Cu5Si (Cmmm) by r²SCAN → CIE 1976 lightness 81, CIELAB a* 6, b* value 11, C* value in CIELAB color space 12
Au6ScSi2 (P4/mmm) by r²SCAN → K0 136 GPa
HfSr4O6 (R-3c) by Boltzmann equation in r2SCAN → r2SCAN BTE coherent share of κ_lat at 300 K 15.04 %, ratio of maximum to minimum directional lattice thermal conductivity at 300 K from the Boltzmann transport equation with the r2SCAN functional 1.49, r2SCAN phonon thermal conductivity κph in the direction of poorest heat conduction at 300 K 2.53 W/(m K), mean phonon Γ/ω at 300 K (r2SCAN BTE) 2.80 %, isotropic average of the lattice thermal conductivity tensor at 300 K (Boltzmann transport, r2SCAN meta-GGA) 2.94 W/(m K)
WTa2Ba4O12 (R3m) by r²SCAN (remark: signs depend on the cell's orientation) → second-harmonic generation coefficient d31 1.99 pm/V, second-harmonic generation coefficient d33 -1.89 pm/V, second-harmonic generation coefficient d22 1.64 pm/V
VS2 (R3m), at 0.5 GPa by r2SCAN+D3(BJ) → atomic volume 17.1 Å³ per atom
InAg2BSe4 (I-4) by HSE06 with spin–orbit coupling → intrinsic Seebeck coefficient along the a axis at 900 K -564 μV/K, undoped thermopower at 900 K with ∇T along c -711 μV/K
YbKP3O9 (P-6c2) by r²SCAN → atomic volume 15.1 Å³ per atom
PtOs4Hf (F-43m) by GGA-PBEsol → calculated band gap 0.00 eV
Pt3Ba2Si5 (Ibam) by r²SCAN → barium 5d density of states at the Fermi energy per eV per barium atom 0.32, platinum 5d density of states at the Fermi energy per eV per platinum atom 0.19, silicon 3p density of states at the Fermi energy per eV per silicon atom 0.27
B20 RuSi by r²SCAN → Pugh's ratio B/G 1.96, longitudinal wave velocity 6.74 km s⁻¹, transverse wave speed cT 3.72 km s⁻¹, mean sound velocity vm 4.14 km s⁻¹, Debye temp. 524 K, minimum lattice thermal conductivity 1.4 W/(m K)
Au5Sn (Cmmm) by r²SCAN → atomic volume 18.5 Å³ per atom [experimental value: Au5Sn (R32): volume = 17.88 Å³/atom (diffraction)]
chalcopyrite ZnSiSb2 by r²SCAN → magnetization M 0.00 Bohr magnetons per atom